| Formula | Symmetry | System | Method | Remark | Result | observed |
|---|---|---|---|---|---|---|
| LuY2LaO6 | P3m1, #156 | - | SCAN+rVV10 | - | calculated band gap 4.41 eV | - |
| W3TiB4 | Pmm2, #25 | - | DFT-r2SCAN | - | DOS(EF) 0.34 per eV per atom | - |
| Ir (111) on a BaO-terminated BaSnO3 (001) substrate | - | - | r2SCAN+rVV10 | the interface didn't stay intact; this method failed a lab check: a work of adhesion's change between two substrates | interface separation energy 0.81 J m-2; Wad (capped at 2γ_metal) 0.81 J m-2; equilibrium contact angle 136 degrees | - |
| GaIn3Ag4Ba2 | P-4m2, #115 | - | DFT-PBEsol | - | mean atomic volume 25.2 Å^3/atom | - |
| Bi2InAu3 | Cmcm, #63 | (100) slab | r2SCAN+rVV10 | - | work function φ 4.34 eV | - |
| ZnFeZr2 | P4/mmm, #123 | - | DFT-r2SCAN | - | real permittivity ε′ at 633 nm 5.0; imaginary part of the dielectric function at 633 nm 18 | - |
| Ti2RhIrAs2 | Pm | Ti vacancy, site 1a at 0 0 0 | DFT-HSE06 | further charges may be stable | (+/2+) level relative to the valence band maximum 0.38 eV; (+/2+) level's depth below the conduction band minimum 1.34 eV; (0/+) level relative to the valence band maximum 0.47 eV; (0/+) level's depth below the conduction band minimum 1.25 eV; (-/0) level relative to the valence band maximum 0.53 eV; (-/0) level's depth below the conduction band minimum 1.20 eV | - |
| C15 Cr2Nb | - | - | optB86b-vdW | - | isotropic shear modulus 59.7 GPa; Young's modulus (isotropic average) 165 GPa; orientation-averaged Poisson's ratio 0.384; C11 307 GPa; C12 204 GPa; C13 204 GPa | shear modulus 81.7 GPa (experiment quoted from Thoma et al. 1997), Young's modulus 214.8 GPa (experiment quoted from Thoma et al. 1997), Poisson's ratio 0.34 (experiment quoted from Chu et al. 1995) |
| NbN (10-10) [P-6m2] on NaInSe2 (10-14) [R-3m] | - | - | r2SCAN+rVV10 | - | shortest distance across the interface 3.24 Å; interface dipole barrier 0.64 eV | - |
| AlCo4S8 | F-43m, #216 | - | DFT-HSE06 | - | calculated band gap 0.00 eV | - |
| orthorhombic lanthanum disulfide | - | 600 K | DFT-r2SCAN | - | cubic-to-harmonic force ratio in percent at classical thermal displacements 25; percent 4-phonon contribution to τ⁻¹ of heat-carrying phonons 8; Wigner coherence term as a percentage of total κL 16 | - |
| TiS2 | R-3m | Nb on Ti's site, in the growth that favours it most | r2SCAN+rVV10 with HSE06 band edges | - | midgap formation energy 0.39 eV | - |
| manganese aluminum boride MAB phase | - | biaxially strained by +2.4% in the (100) plane | PBEsol+DMFT | - | largest long-lived d-shell local moment in the paramagnetic state 0.564 μB; largest instantaneous d-shell moment m_inst 1.913 μB; quasiparticle mass enhancement 1/Z 1.718 | - |
| AlZnRh4Fe2 | P4/mmm, #123 | - | DFT-r2SCAN | metallic, and in good metals electrons carry most of the heat | K/μ 1.93; longitudinal elastic wave velocity (vl) 6.16 km/s; vt 3.41 km/s; mean acoustic wave velocity 3.80 km/s; Debye temperature TD 477 K; κL,min 1.3 W m-1 K-1 | - |
| AgFr4Br3 | Cmmm, #65 | - | r2SCAN+rVV10 shifted to the HSE06 gap | - | calculated absorption onset relative to the band gap 0.31 eV; absorption threshold for vertical transitions at α = 10 μm⁻¹ 2.66 eV; direct optical absorption coefficient α at λ = 589 nm 0.00 per μm; maximum theoretical PV efficiency for a 0.5-micrometer-thick absorber (direct absorption only) 8.6 % | - |
| vanadium dihydride | I4/mmm, #139 | - | DFT-r2SCAN | - | magnetic moment 0.00 Bohr magnetons per atom | - |
| cesium nickel bromide | P63/mmc, #194 | (11-20) slab, outermost layer half a layer of CsNiBr, subsurface Br | r2SCAN+U+rVV10 | - | calculated surface gap 1.85 eV | - |
| Cu2ZnO3 | Pmmn | (100) surface, 7.8 Å film | DFT-HSE06 | - | surface electron affinity 4.64 eV | - |
| Ca2Pd3P | R-3m | - | DFT-r2SCAN | - | colour parameter L* 78; a* (CIELAB colour) 0.00; b* value 1; CIELAB chroma C* 1 | - |
| CoRh4 | C2/m, #12 | (001) slab, t_film = 16.8 Å | SevenNet-l3i5 (machine-learned potential) | - | surface energy 1.58 J m-2 | - |
| Zn2Ba3Ge3 | Cmcm, #63 | - | DFT-r2SCAN | - | reflectivity at 450 nm 55 %; reflectivity at 550 nm 53 %; reflectivity at 633 nm 52 %; reflectivity at 650 nm 52 % | - |
| Cd4HgS4Te | Cm | +1.6% biaxial strain in the (001) plane | r2SCAN0 | - | calculated band gap 1.91 eV | - |
| SnV2O6 | C2/m | - | DFT-r2SCAN | - | elastic tensor component C46 8.6 GPa | - |
| Pd2IrFe3 | Cmmm, #65 | - | DFT-r2SCAN | - | G-modulus 80 GPa; modulus of elasticity in tension 211 GPa | - |